Calculated properties

## tetradymite Bi2Te2S
r2SCAN+rVV10 results
energy above hull: 0.0 meV/atom
cohesive energy: 2.98 eV/atom
density: 7.34 g/cm³
formation energy with spin-orbit coupling: -0.252 eV/atom
experiment: density = 7.332 g/cm³ (tetradymite, natural mineral)

## Ga7InN8 (Cm, monoclinic), Va_{In}
hybrid DFT (HSE06) results
transition level above valence band (0/-1): 1.57 eV
transition level below conduction band (0/-1): 1.12 eV
transition level above valence band (-1/-2): 1.94 eV
transition level below conduction band (-1/-2): 0.75 eV
transition level above valence band (-2/-3): 2.47 eV
transition level below conduction band (-2/-3): 0.22 eV

## IrY2Ge (P2_1/m, monoclinic)
DFT (r2SCAN) results
states at the Fermi level per eV per atom of its element (Y 4d): 0.57
states at the Fermi level per eV per atom of its element (Ir 5d): 0.52
states at the Fermi level per eV per atom of its element (Ge 4s): 0.035
states at the Fermi level per eV per atom of its element (Ge 4p): 0.80

## C18H20B2F6MnN12Sb (P-1, triclinic)
r2SCAN+rVV10 results
calculated band gap: 1.2 eV

## antifluorite-structured Li2O (111)–Pt (001) interface
r2SCAN+rVV10 results
remark: this method failed a lab check: a work of adhesion's change between two substrates
work of separation: 1.09 J/m²
work of adhesion (at most twice the metal's surface energy): 1.09 J/m²
contact angle: 124 degrees

## Ru2MgLa2(1 1 -1) surface (C2/c, monoclinic)
the study of adsorption in HSE06+D4 (starting from r2SCAN's structures) results
adsorption energy of H by HSE06+D4: -1.27 eV

## CrSr5N5 (C2/m, monoclinic)
DFT (r2SCAN) results
bulk over shear modulus: 1.79
longitudinal sound speed: 4.63 km/s
transverse sound speed: 2.62 km/s
mean sound speed: 2.92 km/s
Debye temperature: 313 K
minimum lattice thermal conductivity: 0.71 W/(m K)

## C13H9ClN2O4 (P-1, triclinic)
r2SCAN+rVV10 results
mean Bader charge (C): 0.46 e
mean Bader charge (H): 0.21 e
mean Bader charge (O): -1.23 e
mean Bader charge (N): -1.36 e
mean Bader charge (Cl): -0.23 e

## orthorhombic CoTe2
DFT (r2SCAN) results
remark: metallic, and in good metals electrons carry most of the heat
bulk over shear modulus: 1.67
longitudinal sound speed: 4.17 km/s
transverse sound speed: 2.41 km/s
mean sound speed: 2.67 km/s
Debye temperature: 282 K
minimum lattice thermal conductivity: 0.63 W/(m K)
experiment: Debye temperature = 273.1 K (orthorhombic marcasite, single crystal, calorimetric, heat capacity)

## MnFe2Co3 (P4/mmm), +2.4% biaxial strain in the (110) plane, other dimensions held
MEAM (force field) results
energy relative to the unstrained cell: 18.22 meV/atom
mean in-plane stress, positive in tension: 9.857 GPa

## SnSr2BaN (P4/mmm, tetragonal)
r2SCAN+rVV10 results
sizes of spin moments (with spin-orbit coupling, N): 0.35 μB
net spin moment (with spin-orbit coupling): 0.33 μB per formula unit

## TiVW6 (P4/mmm)
DFT (r2SCAN) results
elastic constant (C11): 412 GPa
elastic constant (C12): 224 GPa
elastic constant (C13): 196 GPa
elastic constant (C33): 429 GPa
elastic constant (C44): 91.5 GPa
elastic constant (C66): 128 GPa